{"formula": "ScFe6Ga6 intermetallic", "sg": "Immm, orthorhombic", "xc": "r2SCAN", "shear modulus [GPa]": 73, "elastic modulus (E) [GPa]": 185}
{"formula": "GeAsSe", "sg": "P-3m1, trigonal", "xc": "r²SCAN+D4", "shear modulus [GPa]": 19, "elastic modulus (E) [GPa]": 46}
{"formula": "CaMg2In9 intermetallic", "sg": "P4/mmm, tetragonal", "xc": "r2SCAN", "shear modulus [GPa]": 12.7, "elastic modulus (E) [GPa]": 34.7, "Poisson coefficient": 0.37, "ρ_calc [g/cc]": 6.27, "modulus of hydrostatic compression [GPa]": 44.1, "A_U": 0.04}
{"formula": "CsCuPTeSe2", "sg": "P2_1/c, monoclinic", "xc": "r2SCAN", "shear modulus [GPa]": 9, "elastic modulus (E) [GPa]": 22}
{"formula": "Ba4Bi3ZnO12", "sg": "Im-3m", "xc": "r2SCAN", "shear modulus [GPa]": 69.8, "elastic modulus (E) [GPa]": 176, "Poisson coefficient": 0.26, "ρ_calc [g/cc]": 7.76, "modulus of hydrostatic compression [GPa]": 122, "A_U": 0.00}
{"formula": "ScRh6As4 (scandium rhodium arsenide)", "sg": "P-6m2, hexagonal", "xc": "r2SCAN", "shear modulus [GPa]": 57.2, "elastic modulus (E) [GPa]": 157, "Poisson coefficient": 0.37, "ρ_calc [g/cc]": 9.54, "modulus of hydrostatic compression [GPa]": 198, "A_U": 0.30}
{"formula": "calcium carbonate", "sg": "P-1, triclinic", "experiment": "CaCO3 (R-3c): shear modulus 32 GPa (295 K, Voigt-Reuss-Hill average of measured elastic constants); CaCO3 (calcite, R-3c): Young's modulus 85 GPa, Poisson's ratio 0.316 (298 K, Hill average of single-crystal stiffnesses, ultrasonic pulse), bulk modulus 76.8 GPa (isotropic polycrystal average); CaCO3 (trigonal (marble), R-3c): density 2.71 g/cm³", "xc": "r2SCAN", "shear modulus [GPa]": 29.5, "elastic modulus (E) [GPa]": 76.7, "Poisson coefficient": 0.30, "ρ_calc [g/cc]": 2.77, "modulus of hydrostatic compression [GPa]": 55.1, "A_U": 4.0}
{"formula": "Tm6Zn23", "sg": "Fm-3m", "xc": "r2SCAN", "shear modulus [GPa]": 50.3, "elastic modulus (E) [GPa]": 127, "Poisson coefficient": 0.26, "ρ_calc [g/cc]": 8.69, "modulus of hydrostatic compression [GPa]": 89.6, "A_U": 0.35}
{"formula": "Ca3Te2Se", "sg": "P-3m1", "xc": "r²SCAN+rVV10", "shear modulus [GPa]": 30.1, "elastic modulus (E) [GPa]": 73.8, "Poisson coefficient": 0.23, "ρ_calc [g/cc]": 4.22, "modulus of hydrostatic compression [GPa]": 45.1, "A_U": 0.47}
{"formula": "C25H25BrO5", "sg": "P1, triclinic", "xc": "r²SCAN+rVV10", "shear modulus [GPa]": 4.0, "elastic modulus (E) [GPa]": 10.6, "Poisson coefficient": 0.33, "ρ_calc [g/cc]": 1.47, "modulus of hydrostatic compression [GPa]": 9.2, "A_U": 2.4}
{"formula": "ZnTi3N2 (zinc titanium nitride)", "sg": "P6_3/mmc, hexagonal", "xc": "r2SCAN", "shear modulus [GPa]": 117, "elastic modulus (E) [GPa]": 287, "Poisson coefficient": 0.23, "ρ_calc [g/cc]": 5.53, "modulus of hydrostatic compression [GPa]": 175, "A_U": 0.16}
{"formula": "Ta3NbC4", "sg": "Cmmm", "xc": "r2SCAN", "shear modulus [GPa]": 228, "elastic modulus (E) [GPa]": 557, "Poisson coefficient": 0.22, "ρ_calc [g/cc]": 12.7, "modulus of hydrostatic compression [GPa]": 333, "A_U": 0.25}